Calculated properties

formula, symmetry, system, experiment, theory, remark, result
NaBa2Cu3S5, C2/m, -, -, PBE0, -, cell parameter a 16.597 Å; lattice parameter b 5.552 Å; unit-cell edge length c 10.385 Å; lattice angle β 98.47 degrees
C8H6Te2, P21/c, at 1.5 GPa, -, HSE06+D3, -, cell parameter a 9.476 Å; lattice parameter b 5.691 Å; unit-cell edge length c 7.875 Å; mass density 2.989 g/cm3; average nearest-neighbor distance 1.238 Å; shortest H nearest-neighbour distance 1.079 Å
MgGeSb2O8, C2/m, -, -, HSE06 hybrid DFT, -, cell parameter a 8.612 Å; lattice parameter b 5.529 Å; unit-cell edge length c 6.350 Å; mass density 5.149 g/cm3; average nearest-neighbor distance 1.869 Å; cell angle beta (conventional cell) 92.42 degrees
RbLaSe2, R-3m, -, "a = 4.431, c = 23.71 Å (153 K, diffraction)", r2SCAN meta-GGA, -, cell parameter a 4.466 Å; unit-cell edge length c 23.83 Å
CdZn2O3, Pm, "N substituting for O (N_{O}) (site 4 of 6), 8.33% N doping", -, r2SCAN meta-GGA, -, cell parameter a 5.819 Å; lattice parameter b 3.283 Å; unit-cell edge length c 8.263 Å; average bond length at the dopant site (4 nearest neighbors) 2.068 Å; change in average atomic volume 0.153 %
BaVAs2O8, C2/m, -, -, r2SCAN meta-GGA, -, cell parameter a 8.209 Å; lattice parameter b 5.445 Å; unit-cell edge length c 7.778 Å; mass density 4.471 g/cm3; average nearest-neighbor distance 1.796 Å; cell angle beta (conventional cell) 95.11 degrees
AgAlS2 (silver thioaluminate), Pna21, external pressure of 4 GPa, "AgAlS2 (chalcopyrite, I-42d) at ambient pressure: density 3.94 g/cm³", r2SCAN meta-GGA, -, cell parameter a 6.438 Å; lattice parameter b 7.875 Å; unit-cell edge length c 6.384 Å; mass density 4.083 g/cm3; average nearest-neighbor distance 2.288 Å; shortest S nearest-neighbour distance 2.222 Å
TaNbAsP, P1, "Ge substituting for P (Ge_{P}) (next to 2 Nb and 4 Ta), 1 in every 12 substituted", -, r2SCAN meta-GGA, -, cell parameter a 3.392 Å; lattice parameter b 3.402 Å; unit-cell edge length c 17.55 Å; average bond length at the dopant site (6 nearest neighbors) 2.611 Å; change in average atomic volume 0.478 %
Pu3Si2, P4/mbm, "Ga substituting for Si (Ga_{Si}), 1 in every 12 substituted", -, DFT (PBEsol), -, cell parameter a 7.352 Å; unit-cell edge length c 4.011 Å; mean distance between the dopant and the closest atom 2.442 Å; change in average atomic volume 0.568 %
Mg4MnPd5, P4/mmm, -, -, r2SCAN meta-GGA, not the ground state, cell parameter a 3.040 Å; unit-cell edge length c 16.82 Å; mass density 7.305 g/cm3; average nearest-neighbor distance 2.723 Å
Na4AuIBrCl, P2/m, -, -, r2SCAN meta-GGA, -, cell parameter a 7.281 Å; lattice parameter b 4.230 Å; unit-cell edge length c 7.455 Å; mass density 4.070 g/cm3; average nearest-neighbor distance 2.938 Å; cell angle beta (conventional cell) 109.3 degrees
ZrSSe, -, sheet, -, DFT (PBEsol), -, cell parameter a 3.686 Å; average nearest-neighbor distance 2.588 Å; geometric thickness (center to center of the outermost atoms) 3.021 Å; average distance between Zr and its 6 nearest neighbours 2.611 Å
C15 HoRh2, -, -, a = 7.425 Å (diffraction), BLYP, -, cell parameter a 7.635 Å
PoCl2, P4/mmm, P4/mmm starting geometry, "PoCl2 (orthorhombic, Pmmm): density 6.5 g/cm³ (calculated from X-ray cell)", r2SCAN meta-GGA, -, cell parameter a 5.008 Å; unit-cell edge length c 3.368 Å; mass density 5.502 g/cm3; average nearest-neighbor distance 3.018 Å; minimum Po–neighbor distance d_min 3.018 Å
Li3MoO3F3, R3, external pressure of 4.5 GPa, -, r2SCAN meta-GGA, -, cell parameter a 4.944 Å; unit-cell edge length c 13.60 Å; mass density 3.838 g/cm3; average nearest-neighbor distance 1.856 Å; shortest Mo nearest-neighbour distance 1.741 Å; first-shell Mo bond distance (max.) 1.741 Å
NiAuPd3In, P-6m2, -, -, r2SCAN meta-GGA, -, cell parameter a 4.493 Å; unit-cell edge length c 5.381 Å; mass density 12.18 g/cm3; average nearest-neighbor distance 2.620 Å
Mg3Cu3P4, P-43m, -, -, r2SCAN meta-GGA, -, cell parameter a 5.612 Å; mass density 3.640 g/cm3; average nearest-neighbor distance 2.406 Å
1T-titanium disulphide, -, "Ge substituting for Ti (Ge_{Ti}), 1 in every 9 substituted", -, r2SCAN+D3(BJ), -, cell parameter a 3.414 Å; unit-cell edge length c 5.708 Å; average bond length at the dopant site (6 nearest neighbors) 2.397 Å; change in average atomic volume 0.837 %
YSc2Al, P4mm, -, -, r2SCAN meta-GGA, -, cell parameter a 3.376 Å; unit-cell edge length c 8.551 Å
Cd3SnS2Te2, P3m1, external pressure of 6 GPa, -, r2SCAN meta-GGA, -, cell parameter a 4.139 Å; unit-cell edge length c 15.22 Å; mass density 5.701 g/cm3; average nearest-neighbor distance 2.596 Å
FeCo2Pd, P3m1, -, -, DFT (PBEsol), -, cell parameter a 2.576 Å; unit-cell edge length c 8.264 Å; mass density 9.798 g/cm3; average nearest-neighbor distance 2.474 Å
B1 lead monoselenide, -, -, a = 6.14 Å (cubic), vdW-DF2, -, cell parameter a 6.411 Å
K2Li4SbAs, Pmm2, biaxially strained by +1.5% in the (001) plane, -, r2SCAN meta-GGA, -, cell parameter a 4.663 Å; lattice parameter b 7.000 Å; unit-cell edge length c 6.325 Å; mass density 2.434 g/cm3; average nearest-neighbor distance 2.804 Å; shortest K nearest-neighbour distance 3.357 Å
TiSTe, P-3m1, biaxially strained by -1.5% in the (0001) plane, -, r2SCAN+rVV10, -, cell parameter a 3.507 Å; unit-cell edge length c 12.61 Å; mass density 5.131 g/cm3; average nearest-neighbor distance 2.588 Å; shortest S nearest-neighbour distance 2.448 Å; first-shell S bond distance (max.) 2.448 Å
CoGa2S4 (cobalt thiogallate), I-4, ferromagnetic alignment, "CoGa2S4 (α, I-4): a = 5.254, c = 10.393 Å", DFT (PBEsol), -, cell parameter a 5.176 Å; unit-cell edge length c 10.31 Å; mass density 3.926 g/cm3; average nearest-neighbor distance 2.246 Å
cubic sodium tetraselenoantimonate, -, external pressure of 6 GPa, Na3SbSe4 (I-43m) at ambient pressure: a = 7.48 Å (powder XRD), DFT (PBEsol), -, cell parameter a 6.989 Å; mass density 4.928 g/cm3; average nearest-neighbor distance 2.639 Å; shortest Na nearest-neighbour distance 2.892 Å; first-shell Na bond distance (max.) 2.892 Å; volume strain ε_V -15.69 %
CdSiPAs, I212121, -, -, HSE06 hybrid DFT, -, cell parameter a 5.763 Å; lattice parameter b 5.843 Å; unit-cell edge length c 10.72 Å
Ba3CrO5, I4/mcm, -, "a = 7.303, c = 11.67 Å (Guinier powder XRD)", r2SCAN meta-GGA, -, cell parameter a 7.284 Å; unit-cell edge length c 11.72 Å
NaLiSrBr4, Cm, external pressure of 4 GPa, -, HSE06 hybrid DFT, -, cell parameter a 14.50 Å; lattice parameter b 4.209 Å; unit-cell edge length c 6.482 Å; mass density 3.936 g/cm3; average nearest-neighbor distance 2.691 Å; shortest Na nearest-neighbour distance 2.719 Å
Ni5AlSe2, I4/mmm, -, -, r2SCAN+D3(BJ), -, cell parameter a 3.538 Å; unit-cell edge length c 18.13 Å; mass density 7.003 g/cm3; average nearest-neighbor distance 2.348 Å; shortest Al nearest-neighbour distance 2.491 Å; first-shell Al bond distance (max.) 2.501 Å
Li2ScTlS2Se2, P1, -, -, HSE06 hybrid DFT, -, cell parameter a 5.878 Å; lattice parameter b 5.882 Å; unit-cell edge length c 7.119 Å; mass density 4.029 g/cm3; average nearest-neighbor distance 2.491 Å; shortest Tl nearest-neighbour distance 2.553 Å
Ni3B (trinickel boride), Pnma, -, "a = 5.222, b = 6.617, c = 4.392 Å (polycrystal, 293 K, Guinier powder X-ray diffraction, on the paper's own axes)", HSE06+D3, -, cell parameter a 5.012 Å; lattice parameter b 6.518 Å; unit-cell edge length c 4.304 Å